{"compound": "Fe3GeO6", "space_group": "Ima2, #46", "method": "r2SCAN+U", "density [g/cm³]": 5.15, "energy above competing phases [meV/atom]": 52, "states at Fermi level [per eV per atom]": 0.08}
{"compound": "MnBi2Se4", "space_group": "C2/m, #12", "system": "(001) in-plane biaxial strain of -1.5%", "method": "HSE06 hybrid DFT", "largest spin moment on one atom [μB]": 4.435, "experiment": "unstrained MnBi2Se4 (C2/m): ordered moment 3.45 μB (single crystal, for Mn, 4.2 K, single-crystal neutron diffraction)"}
{"compound": "orthorhombic PtSi", "space_group": "Pnma", "method": "r2SCAN meta-GGA", "density [g/cm³]": 12.29, "energy above competing phases [meV/atom]": -32, "cohesive energy [eV/atom]": 5.85, "states at Fermi level [per eV per atom]": 0.23, "experiment": "density 12.394 g/cm³ (MnP type, X-ray density)"}
{"compound": "NaFeF6", "space_group": "P4_2nm, #102", "method": "r2SCAN+U", "density [g/cm³]": 2.78, "energy above competing phases [meV/atom]": 13}
{"compound": "PtZrSe2S2", "space_group": "P-3m1, #164", "method": "r2SCAN+rVV10", "density [g/cm³]": 6.27, "energy above competing phases [meV/atom]": 3, "cohesive energy [eV/atom]": 5.06}
{"compound": "AuCu3-type LaPd3", "method": "WC", "density of states within about 0.2 eV of the Fermi level [states/eV per atom]": 0.245, "mean Fermi velocity [10⁵ m/s]": 7.277}
{"compound": "TlInSe2", "space_group": "R-3m, #166", "method": "r2SCAN+rVV10", "volume [Å³/atom]": 27, "experiment": "TlInSe2 (I4/mcm): volume 27.90 Å³/atom (diffraction)"}
{"compound": "Tl3GaF6", "space_group": "Fm-3m, #225", "method": "r2SCAN meta-GGA", "density [g/cm³]": 7.30, "energy above competing phases [meV/atom]": 32, "cohesive energy [eV/atom]": 3.77}
{"compound": "K2ZnBr4", "space_group": "P2_1/m, #11", "method": "evGW0", "calculated band gap [eV]": 6.8}
{"compound": "RbBiAl2O6", "space_group": "C2/m, #12", "method": "r2SCAN+rVV10", "volume [Å³/atom]": 16}
{"compound": "SrNi5Ga3", "space_group": "Cmcm, #63", "method": "r2SCAN meta-GGA", "density [g/cm³]": 7.19, "energy above competing phases [meV/atom]": 41, "cohesive energy [eV/atom]": 4.06, "states at Fermi level [per eV per atom]": 0.46}
{"compound": "1T-SnSe2", "space_group": "P-3m1", "system": "sheet, 2 layers", "method": "PBE+D3(BJ)", "cleavage energy [J/m2]": 0.4}